DFT results

CoRu3Ga4 [P4/mmm] by r2SCAN -> NN Co–Ga separation 2.52 Å, NN Ru–Ga separation 2.57 Å
wurtzite GaN [P63mc], Be on Ga's site next to Ge on Ga's site by HSE06 -> Eb (p-type limit, EF = Ev, energy cost of separating the pair) 0.09 eV, Eb (EF = Ev + Eg/2, energy cost of separating the pair) 0.50 eV, Eb (n-type limit, EF = Ec, energy cost of separating the pair) 0.50 eV, Eb (neutral defects, energy cost of separating the pair) 3.29 eV
orpiment (arsenic(III) sulfide), vacancy on the S sublattice (V_S), at (0.39, 0.62, 0.9), Wyckoff 4e, for the growth condition that minimizes the defect's E_f by r2SCAN+rVV10 with HSE06 band edges (remark: further charges may be stable) -> midgap formation energy 0.72 eV
Ca2Nb2O7 [Fd-3m] by r2SCAN -> magnitude of e²qQ/h at the Nb site 21.1 MHz, highest-frequency Nb NQR line 3.51 MHz
Nb in contact with AlSb (110) by r2SCAN with HSE06 band edges (remark: this method failed a lab check: a barrier's change between two contacts on one III–V crystal; this method failed a lab check: a barrier's change between two nitrides or other such compounds on Si or Ge) -> electron Schottky barrier 0.75 eV, hole Schottky barrier 0.83 eV
Ni2PrSb2 [I4/mmm] by r2SCAN -> Pr 5d electron count per atom (filled states) 2.4, praseodymium 5d band centre (filled states only, Fermi level at zero) -2.58 eV, Ni 3d electron count per atom (filled states) 9.0, nickel 3d band centre (filled states only, Fermi level at zero) -1.95 eV, Sb 5s electron count per atom (filled states) 1.6, antimony 5s band centre (filled states only, Fermi level at zero) -10.51 eV
YAuAl2 [Cmcm] by r2SCAN -> elastic constant C11 195 GPa, elastic constant C12 57.0 GPa, elastic constant C13 84.6 GPa, elastic constant C22 213 GPa, elastic constant C23 50.2 GPa, elastic constant C33 154 GPa
CuLi2P [F-43m] by r2SCAN+rVV10 -> mean atomic volume 12 A^3/atom [measured: CuLi2P (P-3m1): volume 13.68 Å³/atom (diffraction)]
ZrNi4Zn3 [Pmma] by r2SCAN -> interband part of Im ε(ω) at a photon energy of 0.5 eV 82, interband part of Im ε(ω) at a photon energy of 0.75 eV 64, interband part of Im ε(ω) at a photon energy of 1 eV 46, interband part of Im ε(ω) at a photon energy of 1.25 eV 31, interband part of Im ε(ω) at a photon energy of 1.5 eV 26, interband part of Im ε(ω) at a photon energy of 2 eV 20
CoIr2Zr4 [R-3m], (0001)-plane biaxial strain: +2% by PBEsol -> density of electronic states g(E) within roughly 0.2 eV on either side of the Fermi level 0.722 states/eV per atom, spin polarisation near the Fermi level 19.51 %, highest spin moment of any atom 0.940 μB, strain energy per atom 7.808 meV/atom, average of the two in-plane principal stresses (tension taken as positive) 3.462 GPa
monolayer MoSSe (Se side down) on Cd(0001) by r2SCAN+rVV10 with HSE06 band edges (remark: this method failed a lab check: a barrier's change between two contacts, against spectra) -> electron Schottky barrier 0.507 eV, hole Schottky barrier 1.441 eV
niobium trialuminide (NbAl3) [P4/mmm] by HISS -> mean atomic volume 17 A^3/atom